Simulation summary

At the r2SCAN+U+rVV10 level, Co(NH3)2Cl2 (C2/m) shows a formation energy from the elements of -0.7 eV/atom.
According to r2SCAN, CaYPdGa (Amm2) has a formation energy from the elements of -0.7 eV/atom.
According to r2SCAN, Na₃KC₁₈F₂ (P6/mmm) has a formation energy from the elements of -0.4 eV/atom.
According to r2SCAN, SnMgSc₄C₂ (P6̄m2) has a formation energy from the elements of -0.6 eV/atom.
According to r2SCAN+U, V₄MgO₁₀ (P1̄) has a formation energy from the elements of -2.4 eV/atom.
According to r2SCAN+D4, CaI2 (P-3m1) has a formation energy from the elements of -1.9 eV/atom. Measurements on it find a formation enthalpy of -1.843 eV/atom (single crystal, 298 K).
According to PBEsol, In₂B₂O₄SeS (Cm) has a formation energy from the elements of -1.6 eV/atom.
According to PET-MAD-S 1.6 (machine-learned potential), palladium difluoride (Fm3̄m) has a formation energy from the elements of -1.0 eV/atom. In the lab, PdF2 (P42/mnm) shows a formation enthalpy of -495 kJ/mol, or -1.71 eV per atom (at 298 K, by solution calorimetry).
According to r2SCAN, PdMoNb₁₄ (P4/mmm) has a formation energy from the elements of -0.1 eV/atom.
According to LDA, PtSnZrS₆ (P3m1) (remark: doubtful: it includes the strain energy of another functional's geometry) has a formation energy from the elements of -0.9 eV/atom.
According to SevenNet-0 (machine-learned potential), Mo₄RuNb (Cmmm) has a formation energy from the elements of -0.1 eV/atom.
At the r2SCAN level, RbYHf2O6 (P21/c) shows a formation energy from the elements of -3.5 eV/atom.
According to r2SCAN+rVV10, Nd₂Xe₅F₄₆As₆ (C2/m) has a formation energy from the elements of -2.2 eV/atom.
At the r2SCAN level, ZnCuNi₂ (I4/mmm) shows a formation energy from the elements of -0.1 eV/atom.
According to r2SCAN+rVV10, Sn₅Te₆ (C2/m) has a formation energy from the elements of -0.2 eV/atom.
At the HSE06 level, caesium lead triiodide (Cmcm) shows a formation energy from the elements of -1.2 eV/atom. In the lab, CsPbI3 (Pnma) shows a formation enthalpy of -538.9 kJ/mol, or -1.117 eV/atom (solution calorimetry in DMSO).
At the r2SCAN level, Sn₂CuPdMg₂Li₂ (P4̄m2) shows a formation energy from the elements of -0.4 eV/atom.
At the vdW-DF3-opt1 level, Pd₂TiTa (P4mm) shows a formation energy from the elements of -0.5 eV/atom.
At the BEEF-vdW level, MnCr₂Ta (F4̄3m) shows a formation energy from the elements of 0.0 eV/atom.
At the r2SCAN level, titanium monosulphide (P6̄m2) shows a formation energy from the elements of -1.7 eV/atom. When TiS (NiAs type, P63/mmc) is measured, the formation enthalpy is -1.4093 eV/atom (298 K).
At the LAK level, Sn₂AsPS₆ (R3) (remark: doubtful: it includes the strain energy of another functional's geometry) shows a formation energy from the elements of -0.3 eV/atom.
According to r2SCAN, ZnCuSe₂ (Pmn2₁) has a formation energy from the elements of -0.5 eV/atom.
At the r2SCAN level, AuAgO₂ (I4₁22) shows a formation energy from the elements of -0.2 eV/atom.
At the RPA@r2SCAN level, Cu₂PdSi (P4/mmm) shows a formation energy from the elements of -0.2 eV/atom.
According to r2SCAN+rVV10, Pb₄SrSe₅ (R3̄m) has a formation energy from the elements of -1.0 eV/atom.
At the r2SCAN level, Al₂Au₂Ba₃ (Immm) shows a formation energy from the elements of -0.5 eV/atom.
At the HSE06 level, AlAgTi₆ (P6̄m2) (remark: doubtful: it includes the strain energy of another functional's geometry) shows a formation energy from the elements of 0.0 eV/atom.
At the r2SCAN level, Al₃Cu₇Y₂ (P2/m) shows a formation energy from the elements of -0.4 eV/atom.
At the HSE06 level, Ti₃HfP₂ (I4mm) shows a formation energy from the elements of -1.2 eV/atom.
At the r2SCAN level, W₅Al₁₂O₃₃ (R3̄c) shows a formation energy from the elements of -2.9 eV/atom.
According to r2SCAN, Pt₁₀TiHf (C2/m) has a formation energy from the elements of -0.7 eV/atom.
At the PET-MAD-S 1.6 (machine-learned potential) level, CaBaNH (P6₃mc) shows a formation energy from the elements of -0.6 eV/atom.